First-principles data

According to r²SCAN, Li₂PbCuF₈ [Cmmm] has an E above hull of 52 meV per atom, an atomisation energy per atom of 3.79 eV atom⁻¹, a density of 5.13 g/cm3 and a SOC-corrected formation energy of -2.359 eV atom⁻¹.

At the r2SCAN+rVV10 level, Tb₄N₂Te₃ [Pnna] (remark: 4f levels left out) shows an E above hull of 0.0 meV per atom, a density of 7.47 g/cm3 and a SOC-corrected formation energy of -1.836 eV atom⁻¹.

At the PET-MAD-S 1.6 (machine-learned potential) level, CdZn3STe3 [R3m] (remark: without LO-TO splitting) shows a highest-frequency Γ mode without LO–TO splitting of 257 cm-1.

When ZnTe (F-43m) is measured, the volume is 28.22 Å³/atom (diffraction). At the SCAN level, ZnTe shows a cell volume per atom of 28 Å³ per atom.

At the HSE level, the (100) facet of Pb₄CdS₃Se₂ [I4mm] (slab thickness = 8.4 Å) shows a computed band gap Eg of 1.9 eV.

At the r²SCAN level, Ca2Pt2Al3Sn [Cm] shows an unscreened Drude plasma energy of 4.39 eV, a minimum unscreened plasma energy over polarizations of 3.89 eV, an energy of the lowest plasmon mode of 14.48 eV, a solar absorptance of an opaque sample of 43 %, a daylight transmission at 10 nm thickness of 30 % and a spectral extent of optical hyperbolicity of 0.00 eV.

At the r²SCAN level, Ti₂NbAl₃ [Cmmm] shows a cell volume per atom of 16 Å³ per atom.

At the revTPSS level, TaIr3Al2 [P4/mmm] shows a ΔHf of -0.9 eV atom⁻¹.

According to r²SCAN, Ba₅Ru₂O₉(O₂) [C2/c] has an effective hole mass parallel to b of 7.5 m0 and a hole effective mass mh* at 4° from [100] of 19 m0.

At the r2SCAN+U level, FeCrV₄O₁₂ [C2] shows an occupation n_2p per O atom of 4.8 and an oxygen 2p band centre (filled states only, valence band top at zero) of -3.91 eV.

According to HSE06+SOC, conduction-band electrons in SrLaAlS₄ [P2₁/m] has a S (600 K, doping 1e+18 cm⁻³) of -516 μV/K, a S (600 K, doping 1e+19 cm⁻³) of -321 μV/K and a S (600 K, doping 1e+20 cm⁻³) of -146 μV/K.

According to r2SCAN shifted to the HSE06 gap, CsLiTiS₃ [Cmcm] has a zero-frequency electronic refractive index of 2.36, an electronic dielectric constant of 5.56, a real part of the complex refractive index at 589 nm of 2.64, a zero-frequency electronic birefringence Δn(0) of 0.206, a birefringence Δn at 589 nm of 0.402 and an optical absorption edge at 1 μm⁻¹ (direct transitions only) of 2.44 eV.